When Th2Ni17-type Zn17Y2 is calculated with r²SCAN, the ΔE_hull is 0.0 meV atom⁻¹, the cohesion energy is 2.03 eV per atom, the DOS at E_F is 0.23 per eV per atom, the γ_bare is 10.5 mJ/(mol K²) and the ρ_calc is 7.29 g/cm3.

When tetragonal NbZrHf2N4 (I-4m2) is calculated with PBEsol+DMFT, the electronic specific heat coefficient is 7.664 mJ/(mol K²).

When Na2H2P2O6·6H2O (C2/c) is calculated with r²SCAN+rVV10, the constant-volume heat capacity at 50 K is 66 J/(mol K), the constant-volume heat capacity at 100 K is 168 J/(mol K), the constant-volume heat capacity at 200 K is 297 J/(mol K), the constant-volume heat capacity at 298 K is 381 J/(mol K), the constant-volume heat capacity at 600 K is 522 J/(mol K) and the constant-volume heat capacity at 1000 K is 603 J/(mol K).

When trigonal ThCe2N3 (P-3m1) is calculated with r²SCAN, the ΔE_hull is 4 meV atom⁻¹, the cohesion energy is 6.43 eV per atom, the DOS at E_F is 0.75 per eV per atom, the γ_bare is 10.62 mJ/(mol K²), the ρ_calc is 9.07 g/cm3 and the E_form (SOC) is -1.724 eV per atom.

When orthorhombic Pd2ZrSi2 (Cmc2_1) is calculated with r²SCAN, the ΔE_hull is 23 meV atom⁻¹, the cohesion energy is 5.45 eV per atom, the DOS at E_F is 0.36 per eV per atom, the γ_bare is 4.25 mJ/(mol K²) and the ρ_calc is 7.56 g/cm3.

When hexagonal LaSi2 (P6/mmm) is calculated with r²SCAN, the ΔE_hull is 33 meV atom⁻¹, the cohesion energy is 5.09 eV per atom, the DOS at E_F is 0.69 per eV per atom, the γ_bare is 4.89 mJ/(mol K²) and the ρ_calc is 4.98 g/cm3. In the lab, LaSi2 (ThSi2 type, I41/amd) shows a Sommerfeld coefficient of 6 mJ/(mol K²) (polycrystal). In the lab, LaSi2 (tetragonal, I41/amd) shows a density of 5.14 g/cm³ (theoretical density).

We ran PBEsol+DMFT on the (010) face of monoclinic Ni2CoRu3 (Cm) (d_slab = 5.2 Å) and found that its electronic specific heat coefficient is 48.840 mJ/(mol K²).

When trigonal ZrV2S4Te2 (P-3m1) (at the lattice parameters of Hf2ZrS4Te2) is calculated with PBEsol+DMFT, the electronic specific heat coefficient is 116.01 mJ/(mol K²).

When orthorhombic Al2Ba3N4 (Pnna) is calculated with r²SCAN, the constant-volume heat capacity at 50 K is 50.4 J/(mol K), the constant-volume heat capacity at 100 K is 91.8 J/(mol K), the constant-volume heat capacity at 200 K is 147.6 J/(mol K), the constant-volume heat capacity at 298 K is 178.2 J/(mol K), the constant-volume heat capacity at 600 K is 210.6 J/(mol K) and the constant-volume heat capacity at 1000 K is 218.7 J/(mol K).

We ran r²SCAN on hexagonal InCu2Sc (P6_3/mmc) and found that its ΔE_hull is 73 meV atom⁻¹, its cohesion energy is 3.85 eV per atom, its DOS at E_F is 0.35 per eV per atom, its γ_bare is 3.28 mJ/(mol K²) and its ρ_calc is 7.17 g/cm3.

We ran r²SCAN on hexagonal Ti3GeN2 (P6_3/mmc) and found that its ΔE_hull is 22 meV atom⁻¹, its cohesion energy is 6.09 eV per atom, its DOS at E_F is 0.42 per eV per atom, its γ_bare is 6.00 mJ/(mol K²) and its ρ_calc is 5.83 g/cm3.

When tetragonal NiLaO3 (P4/mbm) is calculated with PBEsol+DMFT, the electronic specific heat coefficient is 9.535 mJ/(mol K²). In the lab, NiLaO3 (R-3c) shows a Sommerfeld coefficient of 11.7 mJ/(mol K²) (on a single crystal).